First-principles data

According to optB86b-vdW, V2HfB6 (P6/mmm) has a density of states within about 0.2 eV of the Fermi level of 0.397 states/eV per atom.
At the r2SCAN meta-GGA level, CaZnBi (I4/mmm) shows a density of states within about 0.2 eV of the Fermi level of 0.258 states/eV per atom.
At the HSE06 hybrid DFT level, Ti2PdCu2 (P4/nmm) shows a density of states within about 0.2 eV of the Fermi level of 0.311 states/eV per atom.
According to r2SCAN meta-GGA, Sc2CH2 (P-3m1) has a density of states within about 0.2 eV of the Fermi level of 0.113 states/eV per atom.
At the r2SCAN+SOC level, the (001) surface plane of CuPSe (Pnma) (8.0 Å film) shows a density of states within about 0.2 eV of the Fermi level of 0.554 states/eV per atom.
According to PBEsol+SOC, Ti2NaO4 (Imm2) has a density of states within about 0.2 eV of the Fermi level of 0.178 states/eV per atom.
In the lab, Mn3N2 (I4/mmm) shows an ordered moment of 3.4 μB (for Mn, 11 K, neutron powder diffraction). At the r2SCAN+SOC level, Mn3N2 (I4/mmm) (remark: not the ground state) shows a density of states within about 0.2 eV of the Fermi level of 0.565 states/eV per atom, a largest spin moment on one atom of 3.127 μB and a largest orbital moment on one atom, in size of 0.010 μB.
According to r2SCAN+D3(BJ)+SOC, IrHf2 (I4/mmm) has a density of states within about 0.2 eV of the Fermi level of 0.502 states/eV per atom and a mean Fermi velocity of 4.353 10⁵ m/s.
At the AM05+SOC level, Cd2Ir (Fm-3m) shows a density of states within about 0.2 eV of the Fermi level of 0.597 states/eV per atom and a mean Fermi velocity of 4.006 10⁵ m/s.
At the HSE06 hybrid DFT level, Ni3MgS4 (P-43m) (+4.5% shear strain between [001] and [110]) shows a density of states within about 0.2 eV of the Fermi level of 0.543 states/eV per atom, an energy relative to the unstrained cell of 1.122 meV/atom and a shear stress of 0.584 GPa.
At the r2SCAN meta-GGA level, Zr2Ag2Mg3Sn (Fmmm) shows a density of states within about 0.2 eV of the Fermi level of 0.567 states/eV per atom.
At the r2SCAN meta-GGA level, ZrGe5O3 (P31m) shows a density of states within about 0.2 eV of the Fermi level of 0.384 states/eV per atom.
At the r2SCAN meta-GGA level, Ni3Cu7 (C2/m) (+2% biaxial strain in the (010) plane) shows a density of states within about 0.2 eV of the Fermi level of 0.580 states/eV per atom, an energy relative to the unstrained cell of 4.115 meV/atom and a mean in-plane stress, positive in tension of 2.685 GPa.
At the DFT (PBEsol) level, CoMn (P-3m1) shows a density of states within about 0.2 eV of the Fermi level of 1.525 states/eV per atom and a mean Fermi velocity of 2.418 10⁵ m/s.
According to r2SCAN meta-GGA, Co8Ge (I4/mmm) has a density of states within about 0.2 eV of the Fermi level of 0.842 states/eV per atom, a spin polarisation near the Fermi level of -66.25 % and a largest spin moment on one atom of 1.760 μB.
According to DFT (PBEsol), PbSnGe2 (Pmc2_1) (+0.8% biaxial strain in the (001) plane) has a density of states within about 0.2 eV of the Fermi level of 0.100 states/eV per atom, an energy relative to the unstrained cell of 1.276 meV/atom and a mean in-plane stress, positive in tension of 0.837 GPa.